AuIn2 (space group Fm-3m, #225), +2% biaxial strain in the (111) plane by r2SCAN -> density of states within about 0.2 eV of the Fermi level 0.343 states/eV per atom, mean Fermi velocity 11.65 10⁵ m/s, mean in-plane stress, positive in tension 2.132 GPa
NbMoHfC (space group P-6m2) by PBEsol -> density of states within about 0.2 eV of the Fermi level 0.783 states/eV per atom
fcc Pt, -0.8% uniaxial strain along [110] by r2SCAN -> density of states within about 0.2 eV of the Fermi level 1.740 states/eV per atom, mean Fermi velocity 4.352 10⁵ m/s, Drude plasma energy (mean over directions) 8.860 eV, resistivity times mean free path, ρλ (mean over directions) 3.619 10⁻¹⁶ Ω m², energy relative to the unstrained cell 0.446 meV/atom, uniaxial stress, positive in tension -1.280 GPa [observed: unstrained Pt (Fm-3m): plasma energy 5.1 eV]
NaCl-type SnAs by r2SCAN -> density of states within about 0.2 eV of the Fermi level 0.304 states/eV per atom, mean Fermi velocity 15.26 10⁵ m/s, Drude plasma energy (mean over directions) 8.802 eV, resistivity times mean free path, ρλ (mean over directions) 9.626 10⁻¹⁶ Ω m²
RuB2 (space group Fddd) by PBEsol (remark: doubtful) -> density of states within about 0.2 eV of the Fermi level 0.060 states/eV per atom
ordered W0.5Mo0.5Si2 (space group C2/m, #12), (100) slab, 15.6 Å film by RPBE -> density of states within about 0.2 eV of the Fermi level 0.286 states/eV per atom
C49 TiSi2 (space group Cmcm, #63) by LDA -> density of states within about 0.2 eV of the Fermi level 0.260 states/eV per atom
NiTi2 (space group P-3m1, #164) by PBEsol -> density of states within about 0.2 eV of the Fermi level 1.088 states/eV per atom, mean Fermi velocity 3.114 10⁵ m/s
RuIr (space group P-3m1, #164) by r2SCAN -> density of states within about 0.2 eV of the Fermi level 0.813 states/eV per atom, mean Fermi velocity 5.607 10⁵ m/s
D022 TaAl3 (space group I4/mmm) by PBE+rVV10L -> density of states within about 0.2 eV of the Fermi level 0.162 states/eV per atom, mean Fermi velocity 3.423 10⁵ m/s, Drude plasma energy (mean over directions) 1.965 eV, Drude plasma energy (in the basal plane) 1.905 eV, Drude plasma energy (along c) 2.081 eV, resistivity times mean free path, ρλ (mean over directions) 48.30 10⁻¹⁶ Ω m²
ordered Ta0.5Nb0.5C (space group P4/mmm, #123), (110) slab, 8.9 Å film by PW91 (remark: doubtful) -> density of states within about 0.2 eV of the Fermi level 0.414 states/eV per atom
NiAl (space group R-3m, #166), on the lattice of AgAl by PBEsol -> density of states within about 0.2 eV of the Fermi level 0.895 states/eV per atom
Pt2Al3 (space group P-3m1), at 10 GPa by PBE -> density of states within about 0.2 eV of the Fermi level 0.173 states/eV per atom
orthorhombic WB, at 5 GPa by MS2 -> density of states within about 0.2 eV of the Fermi level 0.389 states/eV per atom, mean Fermi velocity 6.818 10⁵ m/s
ScYN2 (space group P4/nmm, #129), on the lattice of ScInN2 by AM05 -> density of states within about 0.2 eV of the Fermi level 0.031 states/eV per atom
211 MAX phase Nb2AlC by PBE -> density of states within about 0.2 eV of the Fermi level 0.397 states/eV per atom
AuCuSn8 (space group C222), (010) surface, 18.3 Å film by PBEsol (remark: doubtful) -> density of states within about 0.2 eV of the Fermi level 0.500 states/eV per atom
hexagonal MoP, at 4 GPa by PBEsol -> density of states within about 0.2 eV of the Fermi level 0.372 states/eV per atom, mean Fermi velocity 6.447 10⁵ m/s, shear modulus (Hill average) 152.2 GPa, Young's modulus (Hill average) 381.1 GPa, elastic constant C11 388.4 GPa, elastic constant C12 146.1 GPa
α-Ti (space group P63/mmc) by LDA -> density of states within about 0.2 eV of the Fermi level 1.048 states/eV per atom
1T-PdTe2 by PBEsol -> density of states within about 0.2 eV of the Fermi level 0.479 states/eV per atom, mean Fermi velocity 6.661 10⁵ m/s, Drude plasma energy (mean over directions) 5.760 eV, Drude plasma energy (in the basal plane) 5.947 eV, Drude plasma energy (along c) 5.366 eV, resistivity times mean free path, ρλ (mean over directions) 12.50 10⁻¹⁶ Ω m² [observed: plasma energy 4.5 eV (roughly, in the basal plane, at a low temperature, from the optical conductivity's spectral weight, on a single crystal), plasma energy 4.5 eV (in the basal plane, 10 K, infrared reflectivity)]
Ru3Al (space group Fm-3m, #225) by LDA -> density of states within about 0.2 eV of the Fermi level 1.299 states/eV per atom, mean Fermi velocity 1.798 10⁵ m/s, largest spin moment on one atom 0.009 μB
Cd2ZnGe (space group F-43m, #216) by LDA (VWN) -> density of states within about 0.2 eV of the Fermi level 0.333 states/eV per atom, mean Fermi velocity 9.457 10⁵ m/s
HfNbN2 (space group P-6m2) by r2SCAN -> density of states within about 0.2 eV of the Fermi level 0.332 states/eV per atom, mean Fermi velocity 4.657 10⁵ m/s, shear modulus (Hill average) 174.1 GPa, Young's modulus (Hill average) 437.6 GPa, elastic constant C11 560.8 GPa, elastic constant C12 186.2 GPa
ZrTiC (space group R3m, #160) by rev-vdW-DF2 -> density of states within about 0.2 eV of the Fermi level 0.555 states/eV per atom, mean Fermi velocity 3.184 10⁵ m/s